Simulation summary

In the lab, SrS (Fm-3m) shows a refractive index of 2.107 (at 589 nm, tabulated sodium D-line value). With r2SCAN0, we obtain for B1 strontium sulfide (remark: of the electrons alone, at long wavelengths) a refractive index n of 2.00 and a birefringence δ of 0.000.